DFT results

LiZnPS₄ (space group No. 82), at p = 1.5 GPa; PBEsol; lattice constant a: 5.628 Å; lattice constant c: 8.805 Å; density: 2.757 g/cm³; mean distance to the nearest neighbour: 2.130 Å; shortest distance from S to its first shell of neighbours: 2.048 Å; longest distance from S to its first shell of neighbours: 2.370 Å; vs experiment: LiZnPS4 (I-4) at ambient pressure: a = 5.738, c = 8.914 Å (diffraction)
CaC2-I (space group I4/mmm), at 20 GPa; r²SCAN; lattice constant a: 3.559 Å; lattice constant c: 6.114 Å; density: 2.749 g/cm³; mean distance to the nearest neighbour: 1.641 Å; shortest distance from Ca to its first shell of neighbours: 2.435 Å; longest distance from Ca to its first shell of neighbours: 2.592 Å; vs experiment: CaC2 (C11, CaC2 type, I4/mmm) at ambient pressure: a = 3.87, c = 6.37 Å (form stable below 480 C); CaC2 (tetragonal, I4/mmm) at ambient pressure: density 2.22 g/cm³ (298 K)
Li (space group No. 225); PBEsol; lattice constant a: 4.310 Å; density: 0.576 g/cm³; mean distance to the nearest neighbour: 3.047 Å; mean distance from Li to its 12 nearest neighbours: 3.047 Å; vs experiment: a = 4.41 Å (polycrystal, 77 K, X-ray diffraction), density 0.5445 g/cm³ (ccp, 78 K)
ordered Ga₀.₂Al₀.₈As₀.₈Sb₀.₂ (space group No. 8), Te_As center (site 4 of 4), 1 out of 12; PBE; lattice constant a: 7.229 Å; lattice constant b: 4.163 Å; lattice constant c: 17.10 Å; mean distance from the doped site to its 4 nearest neighbours: 2.749 Å; change in volume per atom: 2.462 %
α-Si₃N₄; PBEsol; lattice constant a: 7.775 Å; lattice constant c: 5.636 Å; vs experiment: a = 7.748, c = 5.617 Å (α, polycrystal, X-ray diffraction)
alpha-Zr₂N₂S, at p = 2 GPa; PBEsol; lattice constant a: 3.583 Å; lattice constant c: 6.340 Å; density: 5.715 g/cm³; mean distance to the nearest neighbour: 2.250 Å; shortest distance from Zr to its first shell of neighbours: 2.116 Å; longest distance from Zr to its first shell of neighbours: 2.164 Å; vs experiment: Zr2N2S (P-3m1) at ambient pressure: a = 3.605, c = 6.412 Å (diffraction)
TaP (space group No. 109); PBEsol; lattice constant a: 3.312 Å; lattice constant c: 11.28 Å; density: 11.38 g/cm³; mean distance to the nearest neighbour: 2.510 Å; mean distance from Ta to its 6 nearest neighbours: 2.517 Å; vs experiment: a = 3.317, c = 11.33 Å, density 11.15 g/cm³ (tetragonal, theoretical density)
Cs₂SiF₆ (space group No. 225); r²SCAN; lattice constant a: 8.866 Å; vs experiment: a = 8.87 Å (K2PtCl6 type)
SrPb3S2Se2 (space group R-3m), K substituting for Sr, 1 in 4; PBEsol; lattice constant a: 4.257 Å; lattice constant c: 41.87 Å; mean distance from the doped site to its 6 nearest neighbours: 3.172 Å; change in volume per atom: -0.326 %
rock salt TiN (space group No. 225), at p = 2.5 GPa; PBEsol; lattice constant a: 4.193 Å; density: 5.574 g/cm³; mean distance to the nearest neighbour: 2.097 Å; shortest distance from N to its first shell of neighbours: 2.097 Å; longest distance from N to its first shell of neighbours: 2.097 Å; change in volume: -0.808 %; vs experiment: TiN (Fm-3m) at ambient pressure: density 5.39 g/cm³; TiN (fcc, Fm-3m) at ambient pressure: a = 4.24 Å (bulk)
B1 HfN; PBEsol; lattice constant a: 4.497 Å; density: 14.06 g/cm³; mean distance to the nearest neighbour: 2.248 Å; mean distance from N to its 6 nearest neighbours: 2.248 Å; vs experiment: a = 4.5 Å (NaCl type), density 14 g/cm³ (theoretical density)
BaMg₂Sb₂ (space group No. 164); PBEsol; lattice constant a: 4.762 Å; lattice constant c: 8.058 Å; density: 4.506 g/cm³; mean distance to the nearest neighbour: 3.008 Å; shortest distance from Ba to its first shell of neighbours: 3.480 Å; longest distance from Ba to its first shell of neighbours: 3.480 Å; vs experiment: a = 4.77, c = 8.1 Å (diffraction), density 4.47 g/cm³ (Al2CaSi2 type, X-ray density)